{"formula": "Gd6 O12 W1", "sg": "R-3", "xc": "DFT-r2SCAN", "atomic volume [Å3/atom]": 14.1}
{"formula": "Ag1 Cd2 In2 Na1 S6", "sg": "Pm", "case": "1 + 1 superlattice", "xc": "DFT-PBEsol", "atomic volume [Å3/atom]": 25.0}
{"formula": "C7H10OS4Si", "sg": "P-1", "xc": "r2SCAN+rVV10", "atomic volume [Å3/atom]": 11.9, "measured": "volume 12.59 Å³/atom (296 K, diffraction)"}
{"formula": "Mg2Pt2Al3", "sg": "C2/m", "xc": "DFT-r2SCAN", "atomic volume [Å3/atom]": 17.1}
{"formula": "YCoIn4Ga", "sg": "P4/mmm", "xc": "DFT-r2SCAN", "atomic volume [Å3/atom]": 21.1}
{"formula": "Mg5InSn6", "sg": "Immm", "xc": "DFT-r2SCAN", "atomic volume [Å3/atom]": 24.0}
{"formula": "Ga4TeSe3", "sg": "Cm", "case": "+2.4% uniaxial strain along [010]", "xc": "rev-vdW-DF2", "atomic volume [Å3/atom]": 26.8}
{"formula": "Ga2 S2 Se1", "sg": "Imm2", "xc": "PET-OMat-S (machine-learned potential)", "atomic volume [Å3/atom]": 23.8}
{"formula": "Pd1 Ta1", "sg": "P4/nmm", "case": "-2% uniaxial strain along [100]", "xc": "PET-OMat-S (machine-learned potential)", "atomic volume [Å3/atom]": 16.7}
{"formula": "Cu3 S3 Se1 V1", "sg": "R3m", "case": "-0.75% uniaxial strain along [11-20]", "xc": "DFT-HSE06", "atomic volume [Å3/atom]": 20.8}
{"formula": "Bi1 Cu1 In1", "sg": "F-43m", "xc": "DFT-r2SCAN", "atomic volume [Å3/atom]": 23.7}
{"formula": "Fr1 Nb3 O8", "sg": "R-3c", "xc": "DFT-HSE06", "atomic volume [Å3/atom]": 19.4}
{"formula": "As4 Co1 Fe1", "sg": "P2/m", "xc": "DFT-r2SCAN", "atomic volume [Å3/atom]": 15.3}
{"formula": "As1 C2 Nb4 Zn1", "sg": "P-6m2", "case": "+0.75% biaxial strain in the (0001) plane", "xc": "MACE-MPA-0 (machine-learned potential)", "atomic volume [Å3/atom]": 14.8}
{"formula": "C11H10MoNO4Pt", "sg": "P-1", "xc": "r2SCAN+rVV10", "atomic volume [Å3/atom]": 10.6}
{"formula": "Re1 Tc1 Ti2", "sg": "Fm-3m", "xc": "DFT-r2SCAN", "atomic volume [Å3/atom]": 14.9}
{"formula": "Bi2TeO6", "sg": "Cmce", "xc": "TPSS", "atomic volume [Å3/atom]": 13.6}
{"formula": "Al1 Cu1 Pd2", "sg": "I4/mmm", "xc": "DFT-r2SCAN", "atomic volume [Å3/atom]": 13.6}
{"formula": "CsAgZrSe2S", "sg": "P21/m", "xc": "r2SCAN+rVV10", "atomic volume [Å3/atom]": 27.6}
{"formula": "I2 Pb3 Te2", "sg": "C2/m", "xc": "r2SCAN+rVV10", "atomic volume [Å3/atom]": 38.7}
{"formula": "Ag4 La2 Mg4 Nd1", "sg": "Immm", "xc": "DFT-PBEsol", "atomic volume [Å3/atom]": 24.1}
{"formula": "Cr2 N6 Th3", "sg": "I4/mmm", "xc": "DFT-r2SCAN", "atomic volume [Å3/atom]": 13.2}
{"formula": "ordered GaTe0.25S0.75", "sg": "C2/m", "case": "P1 order with 50% unlike pairs", "xc": "rev-vdW-DF2", "atomic volume [Å3/atom]": 24.3}
{"formula": "Eu3 Ga1 P3", "sg": "Cmce", "xc": "r2SCAN+rVV10", "atomic volume [Å3/atom]": 24.3, "measured": "volume 25.75 Å³/atom (diffraction)"}
{"formula": "CaSc2TiO6", "sg": "R-3", "xc": "DFT-PBEsol", "atomic volume [Å3/atom]": 13.0}
{"formula": "B1 N2 Na3", "sg": "P2_1/c", "xc": "DFT-r2SCAN", "atomic volume [Å3/atom]": 13.6, "measured": "volume 13.87 Å³/atom (diffraction)"}
{"formula": "NaBaPdH3", "sg": "P63/mmc", "xc": "DFT-r2SCAN", "atomic volume [Å3/atom]": 16.1}
{"formula": "RhSn4", "sg": "I41/acd", "xc": "DFT-r2SCAN", "atomic volume [Å3/atom]": 23.2}
{"formula": "Cu1 F6 Na2 Tl1", "sg": "Fm-3m", "xc": "DFT-r2SCAN", "atomic volume [Å3/atom]": 15.5}
{"formula": "β-distrontium silicate", "xc": "rigid-ion Morse (force field)", "atomic volume [Å3/atom]": 14.6}
{"formula": "layered perovskite K2SrTa2O7", "xc": "DFT-r2SCAN", "atomic volume [Å3/atom]": 14.4, "measured": "volume 14.42 Å³/atom (diffraction)"}
{"formula": "TiFe2Ga", "sg": "Fm-3m", "xc": "DFT-PBEsol", "atomic volume [Å3/atom]": 11.9, "measured": "volume 12.54 Å³/atom (diffraction)"}